Simulation summary

RuIrCo3, (010) film, about 7 Å thick (on the ordered crystal's own axes) by HSE06 -> theoretical band gap 0.0 eV
Y4PtIn3 (P4/mmm), Ag_Pt center, 1 out of 4 by r²SCAN+SOC -> density of states within about 0.4 eV of the Fermi energy 0.550 states/eV per atom
scheelite-type AgTcO4 (I41/a) by r2SCAN -> wavenumber ν̃ of the most intense IR line 861 1/cm, intensity of the strongest IR band 1659 km/mol, total infrared absorption intensity 2765 km/mol, wavenumber of the highest-lying longitudinal polar phonon 918 1/cm
CuGaSnSe4 (I-4), holes by HSE06 with spin–orbit coupling -> maximum power factor per unit relaxation time (PF/τ) at 300 K 10 ×10¹⁰ W/(m K² s), maximum power factor per unit relaxation time (PF/τ) at 600 K 36 ×10¹⁰ W/(m K² s), maximum power factor per unit relaxation time (PF/τ) at 900 K 64 ×10¹⁰ W/(m K² s)
ordered Cd0.2Zn0.8Te0.8S0.2 (Imm2) by r²SCAN+rVV10 -> Te 5p PDOS per atom integrated over occupied states 5.1, occupied Te 5p band center relative to the valence band maximum -2.40 eV, S 3p PDOS per atom integrated over occupied states 5.2, occupied S 3p band center relative to the valence band maximum -3.23 eV
LaAu2F8 (I422) by r2SCAN -> energy of cohesion 3.89 eV/atom, density 6.22 g cm⁻³, formation enthalpy with spin-orbit coupling -2.283 eV/atom
monoclinic ZrO2, Ca_Zr-Al_Zr associate by HSE06 (remark: shallow levels aren't counted) -> lowest stable charge state q_min -3 e
Ba2SnO4 (Fddd) by r2SCAN -> CBM effective mass 0.43 m_e
baghdadite (Ca3ZrSi2O9) by r2SCAN -> bulk modulus B_0 114 GPa
ordered Mg0.5Zn0.5Te (I-42d), V_Te center, growth conditions giving the lowest defect formation energy by r²SCAN+rVV10 with HSE06 band edges (remark: further charges may be stable) -> formation energy at the VBM for charge state +2 0.19 eV, formation energy at the VBM for charge state +1 1.56 eV, formation energy at the VBM for charge state 0 2.79 eV, formation energy at the VBM for charge state -1 4.81 eV, formation energy at the VBM for charge state -2 6.89 eV, formation energy at the VBM for charge state -3 10.17 eV
4H-SnS2, (0001) biaxial strain, ε = +2% by r²SCAN+D3(BJ) -> theoretical band gap 1.4 eV; vs expt.: unstrained SnS2 (4-layer polytype, P63mc): band gap 2.22 eV (optical absorption)
C24H40N2Si2 (P-1) by r²SCAN+rVV10 -> CBM effective mass 8.60 m_e
Li5Ge (R32) by RPA@PBEsol (remark: doubtful: it includes the strain energy of another functional's geometry) -> E_f -0.2 eV/atom
GdAl2 (Fd-3m) by LDA -> net spin moment 2.5 μ_B/atom; vs expt.: saturation moment per atom 2.277 μB (pendulum magnetometer)
RbBeI3 (C2/m) by DD-RSH-CAM -> theoretical widest DOS gap near the Fermi level E_F 6.266 eV, theoretical E_LUMO − E_HOMO 6.266 eV
CuSbS3 (R-3), at a temperature of 300 K by r²SCAN+rVV10 -> median free path ℓ of the phonons that carry heat 120 nm, median speed of heat-carrying phonons 3.1 km/s, median relaxation time of heat-carrying phonons 37 ps
LaPdCuGe2 (I-4m2) by r2SCAN -> stiffness matrix element C11 181 GPa, stiffness matrix element C12 57.0 GPa, stiffness matrix element C13 83.7 GPa, stiffness matrix element C33 163 GPa, stiffness matrix element C44 54.3 GPa, stiffness matrix element C66 42.1 GPa
Ni4Cu3 (I4/mmm) by EAM (force field) -> single-crystal elastic constant C44 101.6 GPa, Poisson's ratio (Voigt–Reuss–Hill average) 0.323, isotropic aggregate V_P 5.366 km/s, polycrystalline shear wave velocity 2.746 km/s, elastic-constant Debye temperature T_D 406.8 K
KRuO3 (Pm-3m) by PBEsol+DMFT -> maximum dynamically screened moment of a d shell in the paramagnetic state 0.716 μ_B, maximum instantaneous local moment of a d shell 1.793 μ_B, quasi-particle mass in units of the bare band mass 1.591
amorphous Hf2Si2O5N2, O on N's site, mean over sites by HSE06 (remark: this method missed its lab check in oxides; a learned potential made the glass; only 3 of 6 sites gave a value) -> unrelaxed charge transition level from E_VBM, 0 → +1 in the 0 geometry 2.50 eV, vertical charge transition level below the CBM, charge 0 to +1 1.90 eV
Y3CO (Fddd) by PBEsol with the coupling to phonons -> linear specific heat coefficient 7.74 mJ/(mol K²)
InGeTaS5 (P-1), (102) surface, ending in GeS2 over S by r2SCAN -> outward displacement of the outermost Ge atoms relative to the slab centre -0.92 Å
RbCd(CO3)F (P-6c2) by r²SCAN shifted to the HSE06 gap -> RI (long-wavelength limit) 1.59, electronic part of the relative permittivity (ε_el) 2.54, n at 589 nm 1.61, long-wavelength refractive-index anisotropy 0.109, birefringence at a wavelength of 589 nm 0.116, Abbe value 58
Ba2SrSb2 (P4/mbm) by HSE06 -> theoretical E_g^SOC 0.07 eV